With r2SCAN meta-GGA, we obtain for Ni$_{2}$LuB$_{2}$C (I4/mmm) a longitudinal elastic wave velocity of 6.04 km s⁻¹ and a Debye temperature of 469 K. Experimentally, Ni2LuB2C (I4/mmm) has a Debye temperature of 409 K (single crystal, 77 K, from elastic constants, from ultrasonic single-crystal elastic constants).

Calculations on melt-quenched amorphous Al$_{0.52}$B$_{0.35}$P$_{0.13}$O$_{1.63}$ with r2SCAN+rVV10 (remark: a learned potential made the glass) yield a longitudinal acoustic velocity of 6.20 km s⁻¹ and a transverse sound velocity v$_{t}$ of 3.55 km s⁻¹.

With r2SCAN+D3, we obtain for full-Heusler SnZrNi$_{2}$ a longitudinal elastic wave velocity of 5.22 km s⁻¹, a v$_{T}$ of 2.53 km s⁻¹ and a Debye temperature of 338 K. Experiment gives it a Debye temperature of 318 K (Heusler).

With r2SCAN+D3, we obtain for B$_{4}$C (Cm) a longitudinal elastic wave velocity of 14.4 km s⁻¹, a v$_{T}$ of 9.13 km s⁻¹ and a Debye temperature of 1546 K. In experiments on B4C (R-3m), the transverse speed of sound is 8.65 km/s (ceramic, hot pressed, 99.5% dense, ultrasonic) and the Debye temperature is 1370 K (calorimetric). In experiments on B4C (rhombohedral, R-3m), the longitudinal speed of sound is 13780 m/s (300 K, nominally B4C).

With r2SCAN+rVV10, we obtain for melt-quenched amorphous SiMgBO$_{x}$N$_{y}$ (Si:Mg:B = 59:27:14, O:N = 46:54) (remark: a learned potential made the glass) a longitudinal acoustic velocity of 8.05 km s⁻¹ and a transverse sound velocity v$_{t}$ of 4.55 km s⁻¹.

Calculations on alpha-WC with AM05 yield a longitudinal elastic wave velocity of 7.16 km s⁻¹, a v$_{T}$ of 4.34 km s⁻¹ and a Debye temperature of 655 K. Experimentally, WC (P-6m2) has a longitudinal speed of sound of 6.89 km/s (ultrasonic), a transverse speed of sound of 4.3 km/s (ceramic, hot-pressed, 2.8 wt% W2C, about 1% porosity) and a Debye temperature of 493 K (calorimetric).